monoclinic MgGeAl2In2Se8 (Cm) was studied in MACE-MPA-0 (machine-learned potential), where its lowest optical phonon at the zone centre (negative if imaginary) equals 25.89 cm⁻¹.
Within r²SCAN, monoclinic Zn2HgGe3As6 (C2) is found to have a lowest optical phonon at the zone centre (negative if imaginary) of 42.37 cm⁻¹.
Within r²SCAN, Cs2Na2Mg4SbAs3 (I4mm) (-1.2% biaxial strain in the (001) plane) is found to have a lowest optical phonon at the zone centre (negative if imaginary) of 51.43 cm⁻¹, a mean electronic relative permittivity of 6.231 and a long-wavelength refractive index (mean over directions) of 2.496.
hexagonal Zr6HfAl (P-6m2) (keeping the Ti6HfAl lattice) was studied in HSE06, where its lowest optical phonon at the zone centre (negative if imaginary) equals 66.70 cm⁻¹.
Within SevenNet-l3i5 (machine-learned potential), W2RuAl (I4/mmm) is found to have a lowest optical phonon at the zone centre (negative if imaginary) of 70.88 cm⁻¹.
Within PET-OMat-S (machine-learned potential), In2PAs (R3m) (+2% biaxial strain in the (0001) plane) is found to have a lowest optical phonon at the zone centre (negative if imaginary) of 37.87 cm⁻¹.
Within r²SCAN, CdSiN2 (I-42d) (at 4 GPa) is found to have a lowest optical phonon at the zone centre (negative if imaginary) of 130.2 cm⁻¹, a mean lattice thermal conductivity at 300 K of 27.92 W/(m K), a lattice thermal conductivity across the c axis at 300 K of 28.82 W/(m K), a lattice thermal conductivity along the c axis at 300 K of 26.12 W/(m K) and a mean lattice thermal conductivity at 300 K with a single isotope of each element of 29.84 W/(m K).
Within rVV10, monoclinic AgPCO (P21/m) is found to have a lowest optical phonon at the zone centre (negative if imaginary) of 16.86 cm⁻¹.
orthorhombic SrAgIn (Imm2) (under biaxial strain of -2.25% in the (001) plane) was studied in PET-OMAD-S (machine-learned potential), where its lowest optical phonon at the zone centre (negative if imaginary) equals 54.66 cm⁻¹.
Within PET-MAD-S 1.6 (machine-learned potential), monoclinic Zr3Ti6CN2 (C2/m) is found to have a lowest optical phonon at the zone centre (negative if imaginary) of 135.4 cm⁻¹.
tetragonal MgGa2SiN4 (I-42m) (pressurized to 3 GPa) was studied in PBEsol, where its lowest optical phonon at the zone centre (negative if imaginary) equals 206.8 cm⁻¹, its mean electronic relative permittivity equals 5.144, its long-wavelength refractive index (mean over directions) equals 2.268 and its birefringence (extraordinary less ordinary index) equals 0.021.
rhombohedral BaPdZn2 (R-3m) (under biaxial strain of +1.2% in the (0001) plane) was studied in PET-OMAD-S (machine-learned potential), where its lowest optical phonon at the zone centre (negative if imaginary) equals 59.13 cm⁻¹.
Within rVV10, trigonal HfSSe (P3m1) is found to have a lowest optical phonon at the zone centre (negative if imaginary) of 10.18 cm⁻¹.
Within PBEsol, Cs2K3NaH4F2 (C2) is found to have a lowest optical phonon at the zone centre (negative if imaginary) of -53.66 cm⁻¹, a mean electronic relative permittivity of 2.709 and a long-wavelength refractive index (mean over directions) of 1.646.
hexagonal Zr4GaSnC2 (P-6m2) was studied in PET-OMAD-S (machine-learned potential), where its lowest optical phonon at the zone centre (negative if imaginary) equals 65.46 cm⁻¹.
trigonal ordered Pb2CdSe2.5Te0.5 (P-3m1) was studied in MACE-MPA-0 (machine-learned potential), where its lowest optical phonon at the zone centre (negative if imaginary) equals 14.65 cm⁻¹.
tetragonal Au5GaSb (P4/mmm) was studied in PBEsol, where its lowest optical phonon at the zone centre (negative if imaginary) equals 31.39 cm⁻¹.
tetragonal Hf3NbN4 (I4/mmm) was studied in PBEsol, where its lowest optical phonon at the zone centre (negative if imaginary) equals 129.7 cm⁻¹.
rhombohedral CdScSe2 (R-3m) was studied in r²SCAN, where its lowest optical phonon at the zone centre (negative if imaginary) equals 59.91 cm⁻¹.
Within r²SCAN, rhombohedral Ga7P2As4Sb (R3m) is found to have a lowest optical phonon at the zone centre (negative if imaginary) of 34.05 cm⁻¹, a mean lattice thermal conductivity at 300 K of 23.35 W/(m K), a lattice thermal conductivity across the c axis at 300 K of 26.64 W/(m K), a lattice thermal conductivity along the c axis at 300 K of 16.77 W/(m K) and a mean lattice thermal conductivity at 300 K with a single isotope of each element of 23.87 W/(m K).
CuAl2-type In2Cu was studied in r²SCAN, where its lowest optical phonon at the zone centre (negative if imaginary) equals 69.51 cm⁻¹.
Within r2SCAN+D3(BJ)-ATM, 2H-CuAlO2 (P63/mmc) is found to have a lowest optical phonon at the zone centre (negative if imaginary) of 76.21 cm⁻¹, a mean electronic relative permittivity of 5.270, a long-wavelength refractive index (mean over directions) of 2.296 and a birefringence (extraordinary less ordinary index) of -0.364. As measured, CuAlO2 (R-3m) has an electronic permittivity of 3.6 (single crystal, along c, refractive index from interference fringes).
BiSCl (P3m1) (on the lattice of BiSBr) was studied in LDA, where its lowest optical phonon at the zone centre (negative if imaginary) equals 107.2 cm⁻¹.
Within HSE06, cubic Ba2TlTaO6 (Fm-3m) (uniaxial strain ε = +0.8% along [001]) is found to have a lowest optical phonon at the zone centre (negative if imaginary) of -93.08 cm⁻¹.
hexagonal BeZn2STe2 (P63mc) was studied in r²SCAN, where its lowest optical phonon at the zone centre (negative if imaginary) equals 30.77 cm⁻¹.
cubic Zn4OTe3 (P-43m) was studied in PBEsol, where its lowest optical phonon at the zone centre (negative if imaginary) equals 58.49 cm⁻¹.
monoclinic Hg3As2I2 (C2/m) (pressurized to 2 GPa) was studied in MACE-MPA-0+D3(BJ) (machine-learned potential), where its lowest optical phonon at the zone centre (negative if imaginary) equals 29.38 cm⁻¹.
orthorhombic MnPtNi4 (Cmmm) (uniaxial strain ε = -0.75% along [100]) was studied in r²SCAN, where its lowest optical phonon at the zone centre (negative if imaginary) equals 133.4 cm⁻¹.
Within r²SCAN, tetragonal RuPdNi2 (P4/mmm) (remark: doubtful: a missing or small moment may come from starting with too little spin, or none) is found to have a lowest optical phonon at the zone centre (negative if imaginary) of 149.4 cm⁻¹.
tetragonal ordered Cd0.25Hg0.25Zn0.5Te (I-4) was studied in r²SCAN, where its lowest optical phonon at the zone centre (negative if imaginary) equals 33.48 cm⁻¹, its mean lattice thermal conductivity at 300 K equals 2.189 W/(m K), its lattice thermal conductivity across the c axis at 300 K equals 2.264 W/(m K), its lattice thermal conductivity along the c axis at 300 K equals 2.041 W/(m K) and its mean lattice thermal conductivity at 300 K with a single isotope of each element equals 2.208 W/(m K).
Within SevenNet-0 (machine-learned potential), orthorhombic YbRuS3 (Pnma) (remark: doubtful: it relaxed to a cell whose proportions differ from the given one's by over 8%) is found to have a lowest optical phonon at the zone centre (negative if imaginary) of 54.38 cm⁻¹.
tetragonal ordered Mg0.5Cd0.5Se (P-4m2) (under biaxial strain of +1.5% in the (100) plane) was studied in r²SCAN, where its lowest optical phonon at the zone centre (negative if imaginary) equals 41.14 cm⁻¹, its mean electronic relative permittivity equals 5.218 and its long-wavelength refractive index (mean over directions) equals 2.284.